Calculated properties

We ran HSE06 with spin–orbit coupling on ZnSiP (space group C2/m) and found that its intrinsic S at room temperature is -52 μV/K, its intrinsic S at 600 K is -48 μV/K and its intrinsic S at 900 K is -56 μV/K.

When La3Ni4Ge4 (space group Immm) is calculated with DFT-r2SCAN, the RMS atomic displacement (Ge, a axis, 298 K) is 0.097 angstrom, the square root of the b-axis mean-square displacement of Ge at 298 K is 0.089 angstrom and the 298 K rms displacement ⟨u_c²⟩^(1/2) of germanium atoms is 0.088 angstrom.

When Fe2Rh4Pt3 (space group P-1) is calculated with DFT-r2SCAN, the N_3d(EF) of Fe in states/(eV·Fe atom) is 0.57, the N_4d(EF) of Rh in states/(eV·Rh atom) is 1.44 and the N_5d(EF) of Pt in states/(eV·Pt atom) is 0.77.

When MnNbS4 (space group C2/m) is calculated with r²SCAN+rVV10, the DOS at the Fermi level is 0.32 per eV per atom.

We ran DFT-r2SCAN on RhCo7 (space group P-6m2) (+2.4% biaxial strain parallel to (11-20)) and found that its magnetization M is 1.71 μB per atom.

When LiCuBi2O2S2 (space group P-4m2) is calculated with r²SCAN+D3(BJ), the lattice parameter a is 3.872 angstrom, the lattice parameter c is 8.432 angstrom, the D_calc is 7.676 g/cc and the average distance from each atom to its closest neighbor is 2.342 angstrom.

We ran r²SCAN+D4 on laitakarite (Bi4Se3) and found that its formation energy per atom is -0.31 eV/atom.

When SrCo2(AsO4)2 (space group P-1) is calculated with r²SCAN+U, the formation energy per atom is -1.84 eV/atom.

When FeIn2S4 (space group I-4) (-1.5% biaxial strain parallel to (110)) is calculated with DFT-PBEsol, the near-Fermi-level density of states (DOS, window half-width ≈ 0.2 eV) is 0.519 states/eV per atom, the spin polarisation of the electronic states near the Fermi level is -99.98 %, the maximum local spin moment is 3.161 μB, the strain energy per atom is 2.522 meV atom⁻¹ and the mean in-plane stress σ∥ (positive = tensile) is -1.108 GPa.

When CeTe (space group Pm-3m) is calculated with r²SCAN+rVV10, the magnetization M is 0.94 μB per atom.

When Rb4H2S (space group I41/amd) is calculated with r²SCAN+rVV10 shifted to the HSE06 gap, the long-wavelength index of refraction is 1.69, the optical permittivity ε_opt is 2.87, the index of refraction n for 589 nm light is 1.75, the long-wavelength birefringence is 0.033, the birefringence at 589 nm is 0.044 and the Abbe coefficient is 15.

When BaHgSn (space group P63/mmc) is calculated with r²SCAN+rVV10, the mean atomic volume is 33.3 Å³/atom. When it is measured, the volume is 33.17 Å³/atom (diffraction).

When NbO(AsO4) (space group Pnma) is calculated with DFT-HSE06, the calculated minimum direct band gap is 5.13 eV.

We ran DD-r²SCANH with spin-orbit coupling on alpha-Bi2O3 (space group P21/c) and found that its calculated energy band gap is 3.51 eV. In the lab, it shows a band gap of 2.8 eV (approximate).

When AgSiF5 (space group C2/c) (evaluated at temperature T = 300 K) is calculated with DFT-r2SCAN, the κL along a is 2.3 W/(m·K), the lattice thermal conductivity along the b axis is 0.56 W/(m·K) and the LTC along the c-axis is 1.1 W/(m·K).

We ran DFT-r2SCAN on ScZr2Ga2 (space group P4/mbm) and found that its shear modulus G is 67.7 GPa, its Young modulus is 168 GPa, its Poisson coefficient is 0.24, its D_calc is 6.08 g/cc, its bulk modulus under hydrostatic loading is 106 GPa and its universal anisotropic index is 0.67.